B2BaS4 [Cccm, no. 66]
functional: r2SCAN
atomic volume: 22 Å^3/atom
measured: B2BaS4 (Cc): volume = 20.99 Å³/atom (diffraction)

Ba3O7Pu2 [I4/mmm, no. 139]
functional: r2SCAN
absolute value of the spin moment μS at the Pu site (SOC included): 3.42 μ_B